First-principles data

When a tetragonal CuInSe$_2$(101)/tetragonal CuGaSe$_2$(101) junction, coincidence cell 2 is calculated with r²SCAN+rVV10 with HSE06 band edges (remark: not checked against measurements), the hole barrier from CuInSe$_2$ into CuGaSe$_2$ is 0.03 eV and the electron barrier from CuGaSe$_2$ into CuInSe$_2$ is -0.59 eV. When NiAlTeO$_6$ (P4$_2$nm, #102) is calculated with r²SCAN+U, the m$_e$* (DOS) is 7.6 m0, the conduction band effective density of states N$_c$ at 300 K is 5.3e+20 cm⁻³, the gap to the next-higher conduction band in the same spin channel is 0.00 eV, the hole effective mass m$_p$* is 2.0 m0, the effective hole mass for density of states calculations is 2.7 m0 and the valence band effective density of states N$_v$ at 300 K is 1.1e+20 cm⁻³. We ran DFT-r2SCAN on half-Heusler TiPtSn and found that its density is 10.12 g/cm^3, its avg. NN distance r$_{NN}$ is 2.682 Å, its unit cell dimension a is 6.193 Å and its average distance from the Sn site to its 4 nearest neighbors is 2.682 Å. As measured, it has a = 6.16 Å (diffraction). When Ag$_4$Zn$_5$Sn (Immm, #71) is calculated with DFT-r2SCAN, the principal EFG component V$_{zz}$ at the Sn site is -2.99 ×10²¹ V/m² and the asymmetry parameter of the electric field gradient at Sn is 0.00. We ran DFT-r2SCAN on Ta5Nb2Pt (C2/m) (remark: metallic, and in good metals electrons carry most of the heat) and found that its B/G is 3.01, its compressional wave velocity is 4.44 km/s, its S-wave velocity V$_S$ is 2.13 km/s, its mean sound velocity v$_m$ is 2.39 km/s, its Debye temperature is 274 K and its glass limit of κ$_{lat}$ is 0.72 W m⁻¹ K⁻¹. When AsTeSe$_3$ (P2$_1$/m, #11) is calculated with r²SCAN+rVV10, the interband ε$_2$ at 0.5 eV is 19, the interband ε$_2$ at 0.75 eV is 18, the interband ε$_2$ at 1 eV is 22, the interband ε$_2$ at 1.25 eV is 19, the interband ε$_2$ at 1.5 eV is 17 and the interband ε$_2$ at 2 eV is 24. We ran r²SCAN with HSE06 band edges on AlPd on amorphous Al2O3 (remark: a learned potential made the glass; doubtful) and found that its φ$_{Bp}$ is 4.24 eV. We ran r²SCAN+U shifted to the HSE06 gap on Y$_2$CrSbO$_7$ (Imma, #74) and found that its n (E ∥ a, λ = 589 nm) is 2.04, its index of refraction for b-polarized light (589 nm) is 2.00 and its refractive index along the c axis at 589 nm is 2.01. We ran DFT-HSE06 on N on O's site in amorphous HfSiO4 (remark: this method failed its lab check; a learned potential made the glass) and found that its standard deviation of the (+1/0) charge transition level above the VBM across sites is 0.75 eV, its standard deviation of the (0/-1) charge transition level above the VBM across sites is 0.18 eV and its standard deviation of the (+1/-1) charge transition level above the VBM across sites is 0.41 eV. We ran DFT-HSE06 on C11H11ClO3 (P21) and found that its calculated E$_g$^dir is 3.15 eV and its calculated energy gap including spin-orbit interaction is 3.09 eV. We ran DFT-r2SCAN on Li2TiF6 (P42/mnm) and found that its isochoric specific heat capacity (298 K) is 1.03 J g⁻¹ K⁻¹. When a lanthanum–strontium defect pair (La$_{Zr}$–Sr$_{Hf}$) in HfZrO$_4$ (Pc, #7) (ordered alloy) is calculated with DFT-HSE06 (remark: the host may rearrange around La_Zr–Sr_Hf(+1)), the μ$_{spin}$(q = +1) is 2 μB. When LaY$_2$Pt (Pnma, #62) is calculated with DFT-r2SCAN, the V/N is 30 Å³ per atom. When Ti$_2$MoIr (Fm$\bar{3}$m, #225) is calculated with DFT-r2SCAN, the ΔE$_f$ is -0.7 eV per atom. We ran PET-OMAD-S (machine-learned potential) on Cu$_3$Sn (Pm$\bar{3}$m, #221) and found that its V/N is 14 Å³ per atom. Measurements on Cu3Sn (Cmcm) find a volume of 14.29 Å³/atom (293 K, diffraction). We ran HSE06 + spin-orbit coupling on holes in LiSO3F (C2/m) (remark: The holes are so heavy that they may hop rather than move in bands, which the calculation assumes) and found that its largest ratio of power factor to scattering time at 300 K is 5.3 ×10¹⁰ W/(m K² s), its largest ratio of power factor to scattering time at 600 K is 5.6 ×10¹⁰ W/(m K² s) and its largest ratio of power factor to scattering time at 900 K is 4.8 ×10¹⁰ W/(m K² s). We ran DFT-r2SCAN on Ga$_3$Sn(BO$_3$)$_4$ (R32, #155) and found that its principal EFG component V$_{zz}$ at the Ga site is -1.11 ×10²¹ V/m², its asymmetry parameter of the electric field gradient at Ga is 0.03, its absolute value of the nuclear quadrupole coupling constant of gallium is 4.59 MHz, its highest NQR transition frequency for Ga is 2.29 MHz, its principal EFG component V$_{zz}$ at the Sn site is -4.20 ×10²¹ V/m² and its asymmetry parameter of the electric field gradient at Sn is 0.00. When SrPd5Ge2 (Immm) is calculated with DFT-r2SCAN, the Pd–Ge nearest-neighbor distance is 2.43 Å and the Sr–Ge nearest-neighbor distance is 3.26 Å. When the hydrogen interstitial in AgInW$_2$O$_8$ (P2/c, #13) (optimal growth conditions for forming the defect) is calculated with r²SCAN with HSE06 band edges, the defect formation energy with E$_F$ halfway between the VBM and CBM is 0.83 eV. We ran DFT-r2SCAN on the (110) surface of MnSc2S4 (Fd-3m) (ending in half a plane of S over half a plane of Sc, half a plane of S and MnScS2) and found that its out-of-plane displacement of outer sulfur atoms (positive away from the slab centre) is 0.07 Å. When CaZn2(PO4)2 (P-1) is calculated with DFT-r2SCAN, the average Ca vibrational frequency ω$_{av}$ is 202 cm^-1, the average Zn vibrational frequency ω$_{av}$ is 182 cm^-1, the average P vibrational frequency ω$_{av}$ is 643 cm^-1 and the average O vibrational frequency ω$_{av}$ is 511 cm^-1. We ran DFT-r2SCAN on Y$_3$Ga (Immm, #71) and found that its bulk modulus B is 51 GPa. We ran r²SCAN+U on YCuO3 (R-3c) and found that its largest atomic magnetic moment is 0.84 μB, its saturation magnetisation μ_0M_s is 0.00 T and its ferromagnetic stabilization energy relative to the lowest competing magnetic order is -240 meV per magnetic atom. We ran DFT-HSE06 on L12 NbRu$_3$ ((111) biaxial strain, ε = -2.4%) (remark: without LO-TO splitting) and found that its highest phonon wavenumber at q = 0 (without LO–TO splitting) is 240 cm^-1.